NpO₈Pb₂Zn (Cmmm) was studied in DFT (r2SCAN), where its energy of formation equals -1.7 eV per atom. MoNb₅ (Cmmm) (pressure: 16 GPa) was studied in DFT (r2SCAN), where its lattice constant a equals 4.515 Å, its lattice constant b equals 13.58 Å, its lattice constant c equals 3.185 Å, its density equals 9.534 g/cm³, its mean distance to the nearest neighbour equals 2.743 Å and its mean distance from the Nb site to its 14 nearest neighbours equals 2.951 Å. AsBaMgPSr (Cmc2₁) was studied in DFT (r2SCAN) (remark: signs depend on the cell's orientation), where its second-harmonic coefficient (d33) equals -28.8 pm/V, its second-harmonic coefficient (d31) equals 4.08 pm/V and its second-harmonic coefficient (d32) equals 0.88 pm/V. Within r2SCAN+rVV10, hydrazine borane (BH₇N₂) is found to have an energy above hull of 247 meV/atom, a cohesive energy of 3.41 eV/atom and a density of 1.05 g/cm³. Within DFT (r2SCAN), IrMgP (P6̄2m) is found to have a states at Fermi level with spin-orbit coupling of 0.19 per eV per atom and a cohesive energy with spin-orbit coupling of 4.51 eV/atom. CaLa₂Li₃ (P4/mmm) was studied in SevenNet-0 (machine-learned potential), where its elastic constant C44 equals 13.81 GPa, its Poisson's ratio (Hill average) equals 0.312, its longitudinal speed of sound in a polycrystal equals 3.427 km/s, its transverse speed of sound in a polycrystal equals 1.790 km/s and its elastic Debye temperature equals 194.1 K. Within DFT (PBEsol), NaGaGeSe4 (I-4) is found to have an energy of formation of -0.6 eV per atom. Within DFT (r2SCAN), Ca₅N₂S₂ (C2/m) is found to have an electronic permittivity of 5.05, an ionic permittivity of 10.0, a refractive index of 2.25, a birefringence of 0.030, a reflectance below the gap of 0.147 and an electronic polarisability of 25.5 Å³ per formula unit. Within DFT (r2SCAN), Al₆Hf₃V₂ (Pmmn) is found to have a plasma frequency of 2.30 eV, a rms Fermi velocity of 2.71 ×10⁵ m/s, a resistivity times mean free path of 27.7 ×10⁻¹⁶ Ω m², a lowest plasma frequency of 1.65 eV, a highest plasma frequency of 2.97 eV and a resistivity times mean free path along best axis of 17.2 ×10⁻¹⁶ Ω m². Within DFT (r2SCAN), AgCa₃Sn₁₂ (P4/mmm) is found to have a field gradient Vzz (Ag) of -0.40 ×10²¹ V/m² and a field gradient's asymmetry (Ag) of 0.00. Bi₃Sr₂ (Immm) was studied in PET-OMat-S (machine-learned potential), where its volume equals 36 Å³ per atom. Measurements on Bi3Sr2 (Pnna) find a volume of 35.03 Å³/atom (diffraction). S₃Zr₂ (C2/m) was studied in DFT (PBEsol), where its net moment equals 0.0 μB per atom. Within DFT (r2SCAN), Al₃GeIrSnY₃ (P6̄) is found to have a field gradient Vzz (Sn) of -14.7 ×10²¹ V/m², a field gradient's asymmetry (Sn) of 0.00, a field gradient Vzz (Ge) of -9.99 ×10²¹ V/m², a field gradient's asymmetry (Ge) of 0.00, a quadrupole coupling size (Ge) of 47.4 MHz and a highest NQR line (Ge) of 7.89 MHz. CoHfZn (Cmcm) was studied in DFT (r2SCAN), where its plasma frequency equals 4.55 eV, its rms Fermi velocity equals 5.06 ×10⁵ m/s, its resistivity times mean free path equals 12.9 ×10⁻¹⁶ Ω m², its lowest plasma frequency equals 3.40 eV, its highest plasma frequency equals 5.55 eV and its resistivity times mean free path along best axis equals 9.38 ×10⁻¹⁶ Ω m². Within DFT (PBEsol), Y3AlO6 (R3) is found to have a bulk modulus of 153 GPa. Ba₄PdSi₃ (Pmm2) was studied in DFT (r2SCAN), where its permittivity at 633 nm (ε1) equals 5.5 and its permittivity at 633 nm (ε2) equals 12. Within HSE06 with spin–orbit coupling, the junction between MgZnO (Mg content 31.25%) and ZnO grown on ZnO(101̄0) is found to have an electron barrier from the first layer into the second of -0.402 eV, a calculated first layer's gap of 3.125 eV and a calculated second layer's gap of 2.471 eV. Within DFT (r2SCAN), GaS₂Sc₆Se₃ (C2/m) is found to have a field gradient Vzz (Ga) of 3.17 ×10²¹ V/m², a field gradient's asymmetry (Ga) of 0.21, a quadrupole coupling size (Ga) of 13.1 MHz, a highest NQR line (Ga) of 6.61 MHz, a field gradient Vzz (S) of 0.25 ×10²¹ V/m² and a field gradient's asymmetry (S) of 0.92. Within hybrid DFT (HSE06), InNY₃ (Pm3̄m) ((001)-plane biaxial strain: +0.75%) is found to have a volume of 22 Å³ per atom. Within hybrid DFT (HSE06), the (101) surface of Cl₁₂Cs₄SbTl (I4₁/amd) (Cl (out of TlCl₄) termination above half a plane of Cl, SbCl₂ (out of SbCl₃) and Cl, from the bulk band edges) is found to have a surface ionization energy of 7.5 eV. The (100) surface of SrCaCrF7 (Pnma) (ending in F over CaF4) was studied in r2SCAN+U, where its surface energy equals 0.7 J/m². Within r2SCAN-L, Nb₂PdS₂Se₄ (C2/m) (remark: doubtful: it includes the strain energy of another functional's geometry) is found to have an energy of formation of -0.8 eV per atom. Within r2SCAN+rVV10, CCa₂I₂N₂ (C2/m) is found to have an energy above hull of 12 meV/atom, a cohesive energy of 4.90 eV/atom, a density of 3.50 g/cm³ and a formation energy with spin-orbit coupling of -1.376 eV/atom. Within SevenNet-l3i5 (machine-learned potential), Pb₂S₃SeSn₂ (Cm) is found to have a lowest optical phonon at the zone centre (negative if imaginary) of 21.90 cm⁻¹. CrO (chromium monoxide) (P4₂/mmc) was studied in hybrid DFT (HSE06), where its net moment equals 0.0 μB per atom. Within DFT (r2SCAN), AgAuSe₂ (C2/m) is found to have a field gradient Vzz (Ag) of -16.8 ×10²¹ V/m², a field gradient's asymmetry (Ag) of 0.05, a field gradient Vzz (Se) of -21.5 ×10²¹ V/m² and a field gradient's asymmetry (Se) of 0.01. F₃O₃V₂ (P1) was studied in r2SCAN+U, where its elastic constant (C45) equals -2.0 GPa, its elastic constant (C46) equals 4.9 GPa and its elastic constant (C56) equals -15.3 GPa. Cu₂HgS₃SeSi (Cm) was studied in hybrid DFT (HSE06), where its calculated least direct gap equals 1.46 eV, its density equals 5.43 g/cm³ and its energy above competing phases equals 19 meV/atom. H₆Hf₂Te₃Ti (Cm) was studied in MS-PBEl, where its energy of mixing from HfTeH2 and TiTeH2 in the R3m structure equals 6.554 meV/atom. The (0001) surface of Mg4IrPdSi2 (P-6m2) (ending in Mg over IrSi and, on the other side, ending in Mg over PdSi) was studied in DFT (r2SCAN), where its mean surface energy equals 0.87 J/m² and its mean tensile surface stress averaged over directions equals 1.0 N/m. Within PBEsol+DMFT at 600 K with a fixed double counting, La2CoBi4 (P-4m2) (double counting: fixed, kelvin: 600) is found to have a magnetic ions' share of the states at the poorer edge of the gap by DMFT, taken as 0 if there is no gap or a wide band sets it of 0.00 %. A neutral Al vacancy (V_Al) (next to 8 Al and 1 Fe) in Al₁₁FeLa (P1̄) (26 atoms per supercell, pure elements as reference) was studied in PET-MAD-S 1.6 (machine-learned potential), where its defect formation energy equals 0.8 eV.